Computed values

At the optB88-vdW level, TaVC2 (R3m) shows a density of states within about 0.2 eV of the Fermi level of 0.542 states/eV per atom and a mean Fermi velocity of 3.444 10⁵ m/s.
At the DFT-r2SCAN level, CoCuAl3 (P3m1) shows a density of states within about 0.2 eV of the Fermi level of 0.248 states/eV per atom, a shear modulus (Hill average) of 93.55 GPa, a Young's modulus (Hill average) of 228.3 GPa, an elastic constant C11 of 255.6 GPa, an elastic constant C12 of 81.79 GPa and an elastic constant C13 of 62.35 GPa.
At the DFT-PBE level, B2 MgAu (Pm-3m) shows a density of states within about 0.2 eV of the Fermi level of 0.281 states/eV per atom, a mean Fermi velocity of 13.44 10⁵ m/s, a Drude plasma energy (mean over directions) of 8.842 eV and a resistivity times mean free path, ρλ (mean over directions) of 8.707 10⁻¹⁶ Ω m².
At the DFT (LDA) level, perovskite Ti3AlC shows a density of states within about 0.2 eV of the Fermi level of 0.567 states/eV per atom.
According to rev-vdW-DF2, RhMg (Pm-3m) (same cell size and shape as RhAl) (remark: doubtful) has a density of states within about 0.2 eV of the Fermi level of 0.512 states/eV per atom and a mean Fermi velocity of 6.937 10⁵ m/s.
According to DFT-PBE, Nb (Im-3m) (under an applied pressure of 15 GPa) has a density of states within about 0.2 eV of the Fermi level of 1.358 states/eV per atom, a mean Fermi velocity of 6.141 10⁵ m/s, a Drude plasma energy (mean over directions) of 10.10 eV and a resistivity times mean free path, ρλ (mean over directions) of 3.608 10⁻¹⁶ Ω m². When Nb (Im-3m) at ambient pressure is measured, the plasma energy is 7.21 eV (from infrared Drude fit, optical) and the product of resistivity and mean free path is 3.72 10⁻¹⁶ Ω m² (the material constant of Mayadas et al.).
At the DFT-PBEsol level, B2 PdCu (Pm-3m) (remark: doubtful) shows a density of states within about 0.2 eV of the Fermi level of 0.735 states/eV per atom.
According to DFT (LDA), ScPd3 (Pm-3m) (same cell size and shape as YPd3) has a density of states within about 0.2 eV of the Fermi level of 0.738 states/eV per atom, a mean Fermi velocity of 3.464 10⁵ m/s, a shear modulus (Hill average) of 55.09 GPa, a Young's modulus (Hill average) of 143.2 GPa, an elastic constant C11 of 168.5 GPa and an elastic constant C12 of 94.38 GPa.
At the r²SCAN+D3(BJ) level, RuS2 (P4_2/mnm) shows a density of states within about 0.2 eV of the Fermi level of 0.346 states/eV per atom.
According to DFT (LDA), AlB2-type HfB2 (P6/mmm) (+4.5% shear strain between [1-100] and [11-20]) has a density of states within about 0.2 eV of the Fermi level of 0.095 states/eV per atom, an energy relative to the unstrained cell of 17.37 meV/atom and a shear stress of 13.01 GPa.
According to DFT-PBE, L11 NiCu (R-3m) (remark: doubtful) has a density of states within about 0.2 eV of the Fermi level of 0.850 states/eV per atom and a Drude plasma energy (along c) of 4.596 eV.
At the DFT (LDA) level, cubic ZrC ((001)-plane biaxial strain: +1.5%) shows a density of states within about 0.2 eV of the Fermi level of 0.151 states/eV per atom, a mean Fermi velocity of 5.443 10⁵ m/s, an energy relative to the unstrained cell of 9.051 meV/atom and a mean in-plane stress, positive in tension of 8.122 GPa.
At the DFT-r2SCAN level, Heusler TiRu2Al (Fm-3m) (on the lattice of WRu2Al) shows a density of states within about 0.2 eV of the Fermi level of 0.868 states/eV per atom, a mean Fermi velocity of 3.379 10⁵ m/s, a Drude plasma energy (mean over directions) of 4.739 eV and a resistivity times mean free path, ρλ (mean over directions) of 8.540 10⁻¹⁶ Ω m².
At the DFT-PBE level, rocksalt ScSb shows a density of states within about 0.2 eV of the Fermi level of 0.183 states/eV per atom, a mean Fermi velocity of 6.589 10⁵ m/s, a shear modulus (Hill average) of 35.86 GPa, a Young's modulus (Hill average) of 91.09 GPa, an elastic constant C11 of 151.3 GPa and an elastic constant C12 of 23.48 GPa.
According to DFT (LDA), HfC2 (P6/mmm) (on the lattice of HfB2) has a density of states within about 0.2 eV of the Fermi level of 0.293 states/eV per atom and a mean Fermi velocity of 8.191 10⁵ m/s.
According to PBEsol+D3(BJ), PbBe2P2 (P-3m1) has a density of states within about 0.2 eV of the Fermi level of 0.184 states/eV per atom.
At the DFT-PBEsol level, ZrTa3Si4 (Pmm2) shows a density of states within about 0.2 eV of the Fermi level of 0.465 states/eV per atom.
According to AM05, Sr2PdSe3 (Immm) has a density of states within about 0.2 eV of the Fermi level of 0.516 states/eV per atom.
At the DFT-r2SCAN level, NbGa3 (I4/mmm) shows a density of states within about 0.2 eV of the Fermi level of 0.132 states/eV per atom.
At the DFT-r2SCAN level, TiN (Fm-3m) (same cell size and shape as HfN) shows a density of states within about 0.2 eV of the Fermi level of 0.554 states/eV per atom, a mean Fermi velocity of 5.734 10⁵ m/s, a Drude plasma energy (mean over directions) of 6.526 eV and a resistivity times mean free path, ρλ (mean over directions) of 6.856 10⁻¹⁶ Ω m². Experiment gives unstrained TiN (Fm-3m) a plasma energy of 7 eV.
At the optB88-vdW level, Nb2Mo3 (R-3m) shows a density of states within about 0.2 eV of the Fermi level of 0.600 states/eV per atom.
According to WC, MgAgSb (F-43m) (under an applied pressure of 3 GPa) has a density of states within about 0.2 eV of the Fermi level of 0.149 states/eV per atom.
According to DFT-PBE, CaZn2Sb2 (P-3m1) (under an applied pressure of 1.5 GPa) has a density of states within about 0.2 eV of the Fermi level of 0.035 states/eV per atom.
According to DFT-r2SCAN, AuGaPAs (P3m1) has a density of states within about 0.2 eV of the Fermi level of 0.476 states/eV per atom and a mean Fermi velocity of 6.094 10⁵ m/s.